Simulation summary

SnO$_{2}$ (tin(IV) oxide) (Pnma, #62) / r2SCAN / electronic contribution to the dielectric constant: 3.85 [observed: SnO2 (rutile, P42/mnm): electronic permittivity = 4 (directional average)]
B2 ZrRu (Pm$\bar{3}$m, #221), +3% equibiaxial strain in (001) / PBEsol / ρ(300 K): 8.3 micro-ohm cm
Ca$_{5}$Si$_{3}$ (I4/mcm, #140) / r2SCAN / V/N: 26.9 A^3/atom [observed: volume = 27.13 Å³/atom (diffraction)]
Ca$_{2}$Ge (dicalcium germanide) (Fm$\bar{3}$m, #225), temperature: 300, mass of: Ge, mass: 28.1 / Boltzmann equation in r²SCAN, with Ge's mass set to 28.1 / κ$_{l}$,avg (300 K, BTE, r2SCAN, mass of one element modified): 8.50 W m⁻¹ K⁻¹ / lattice thermal conductivity along the most conductive direction at room temperature (BTE, r2SCAN, atomic mass of one element changed): 8.50 W m⁻¹ K⁻¹ / r2SCAN BTE phonon thermal conductivity κ$_{ph}$ in the direction of poorest heat conduction at room temperature, with one element assigned a different mass: 8.50 W m⁻¹ K⁻¹ / ratio of maximum to minimum directional lattice thermal conductivity at room temperature from the Boltzmann transport equation with r2SCAN and an altered atomic mass for one element: 1.00 / isotopically pure average lattice thermal conductivity at room temperature (r2SCAN, BTE, one element's mass changed): 8.70 W m⁻¹ K⁻¹ / mean relative phonon linewidth at room temperature (BTE, r2SCAN, one element's mass changed): 2.2 %
palmierite-type tribasic barium phosphate / r2SCAN / V/N: 14.7 A^3/atom [observed: volume = 14.64 Å³/atom (diffraction)]
BaZn$_{2}$P$_{2}$ (I4/mmm, #139) / HSE06 / V/N: 21.5 A^3/atom [observed: volume = 21.37 Å³/atom (diffraction)]
Ti2NbRu3 (P4/mmm) / PBEsol / C$_{33}$: 383.8 GPa / C$_{44}$: 90.88 GPa / Drude plasma energy ħω_p averaged over directions: 4.126 eV / basal-plane Drude plasma energy ħω_p: 4.625 eV / intraband plasma frequency ω$_{p}$ (E ∥ c): 2.879 eV / direction-averaged ρλ: 13.84 10⁻¹⁶ Ω m²
LaNiIr$_{3}$Be$_{4}$ (P4/mmm, #123) / r2SCAN / density ρ: 11.31 g/cm^3 / cohesive energy E$_{c}$: 5.58 eV/atom / electronic density of states at the Fermi level N(E$_{F}$): 0.24 per eV per atom
CsI (caesium iodide) (Fm$\bar{3}$m, #225) / r2SCAN / computed direct band gap: 4.456 eV [observed: CsI (Pm-3m): band gap = 6.4 eV]
BeCO$_{3}$ (beryllium carbonate) (R3, #146) / HSE06 / E$_{form}$: -1.87 eV/atom [observed: BeCO3 (phase not stated): formation enthalpy = -245 kcal/mol (298.15 K)]
W2NbCN2 (P3m1) / PBEsol / resistivity–mean free path product in the basal plane: 12.01 10⁻¹⁶ Ω m² / c-axis resistivity–mean free path product: 15.67 10⁻¹⁶ Ω m² / ν (Hill average): 0.253 / longitudinal sound speed in the polycrystalline material: 7.083 km/s / transverse elastic wave velocity in the polycrystal: 4.072 km/s / θ$_{D}$^el: 617.5 K
layered LiRhO2 (R-3m) / PBEsol / C$_{44}$: 35.35 GPa / ν (Hill average): 0.328 / longitudinal sound speed in the polycrystalline material: 5.626 km/s / transverse elastic wave velocity in the polycrystal: 2.846 km/s / θ$_{D}$^el: 451.6 K
BaB$_{2}$O$_{4}$ (barium metaborate) (P2$_{1}$/c, #14) / evGW0 from r²SCAN / smallest direct gap from eigenvalue self-consistent GW0: 8.86 eV
Lu2SeS2 (Immm) / HSEsol / E$_{form}$: -2.21 eV/atom
ordered Mg$_{0.5}$Hg$_{0.5}$S (P$\bar{4}$m2, #115), -1% equibiaxial strain in (001) / SevenNet-l3i5 (machine-learned potential) / E(ε) − E(0): 0.693 meV per atom / average in-plane stress (σ$_{xx}$ + σ$_{yy}$)/2 (tensile > 0): -0.447 GPa
AuScS$_{2}$ (R$\bar{3}$m, #166) / PBE / magnetic moment per atom: 0.00 μB per atom
Sr$_{2}$Ta$_{2}$O$_{7}$ (strontium pyrotantalate) (Cmc2$_{1}$, #36) / HSE06 / computed bandgap energy: 4.55 eV [observed: Sr2Ta2O7 (Cmcm): band gap = 4.6 eV (powder)]
SiGe (C2/c), (010) surface, 11.8 Å film, hydrogen-capped / PBEsol / computed direct band gap: 0.865 eV
Ag (metallic silver) (Fm$\bar{3}$m, #225) / PBEsol / near-Fermi-level density of states (DOS, window half-width ≈ 0.4 eV): 0.272 states/eV per atom / Hill shear modulus: 37.46 GPa / Hill-averaged Young's modulus: 101.7 GPa / C$_{11}$: 146.3 GPa / C$_{12}$: 105.9 GPa / C$_{44}$: 56.57 GPa [observed: shear modulus = 30.3 GPa (293 K, isotropic aggregate), Young's modulus = 82.7 GPa (isotropic), C11 = 124 GPa (A1, single crystal, 298 K, adiabatic), C12 = 93.4 GPa (single crystal, 293 K), C44 = 45.5 GPa (cubic, single crystal, 298 K, adiabatic)]
AuCu3-type ScIn$_{3}$ (Pm$\bar{3}$m, #221) / r2SCAN / ρ$_{ph}$(300 K) along the best-conducting direction (r2SCAN): 15.17 micro-ohm cm / resistivity anisotropy ρ$_{max}$/ρ$_{min}$ (r2SCAN): 1 / phonon contribution to the resistivity at 77 K (Ziman formula, r2SCAN meta-GGA): 2.77 micro-ohm cm / phonon-limited (1/ρ)(dρ/dT) at room temperature from r2SCAN: 0.35 % per K / Drude mean free time of electrons at room temperature from the r2SCAN functional: 8.2 fs / Drude plasma frequency calculated with r2SCAN: 6.27 eV
ThCl4 (I41/a) / r²SCAN+D4 / V/N: 26.8 A^3/atom [observed: ThCl4 (I41/amd): volume = 26.98 Å³/atom (diffraction)]
hexagonal CsNiF3 (P63/mmc) / r²SCAN+U / V/N: 17.6 A^3/atom [observed: volume = 17.60 Å³/atom (diffraction)]
alpha-RbN3 (I4/mcm) / r²SCAN+rVV10 / density ρ: 2.95 g/cm^3 / E$_{hull}$ (compound itself excluded from the hull): -43 meV per atom / cohesive energy E$_{c}$: 4.04 eV/atom [observed: density = 2.788 g/cm³ (293 K)]
Cs$_{2}$Cu$_{4}$ClF$_{11}$ (P2$_{1}$, #4) / r2SCAN / density ρ: 4.53 g/cm^3 / E$_{hull}$ (compound itself excluded from the hull): 28 meV per atom / cohesive energy E$_{c}$: 3.57 eV/atom
NiRuCu$_{2}$ (I4/mmm, #139) / MACE-MPA-0 (machine-learned potential) / C$_{44}$: 106.5 GPa / ν (Hill average): 0.346 / longitudinal sound speed in the polycrystalline material: 5.277 km/s / transverse elastic wave velocity in the polycrystal: 2.562 km/s / θ$_{D}$^el: 371.1 K
InI (indium monoiodide) (Cmcm, #63) / r²SCAN+rVV10 with independent particles and HSE06's gap, where absorption reaches 1 per μm (remark: by direct transitions alone, 0.25 eV above the indirect gap) / absorption onset (α = 1 μm⁻¹): 1.66 eV
alpha-tellurium(IV) oxide (P4$_{1}$2$_{1}$2, #92) / r2SCAN / incompressibility: 40 GPa [observed: bulk modulus = 45 GPa (paratellurite, 298 K, adiabatic)]
Rb$_{2}$AuSb (Cmcm, #63) / r²SCAN+rVV10 / electron density-of-states effective mass: 0.44 m0 / lightest principal electron mass: 0.26 m0 / heaviest principal electron mass: 0.66 m0 / splitting between the lowest and next conduction bands at the conduction band minimum: 0.43 eV / hole density-of-states effective mass: 2.83 m0 / hole effective mass in the lightest direction: 1.45 m0
Co$_{2}$OCl$_{2}$ (Fddd, #70) / r2SCAN / magnetic moment per atom: 0.00 μB per atom
antiperovskite Ti$_{3}$InN / PBEsol (remark: doubtful: the k-mesh, or the interpolation on it, may be too coarse) / average linear thermal expansion coefficient at room temperature: 7.855 ×10⁻⁶ K⁻¹ / overall Grueneisen parameter (T = 300 K): 1.597
In4Ga2P3As3 (Cm), neutral As vacancy (next to 3 Ga and 1 In), 36-atom cell / r²SCAN+D4 / computed HOMO-LUMO energy gap ΔE$_{HL}$: 0.000 eV
Mn$_{3}$Ni$_{4}$As$_{3}$ (I$\bar{4}$m2, #119) / r2SCAN / V/N: 13.8 A^3/atom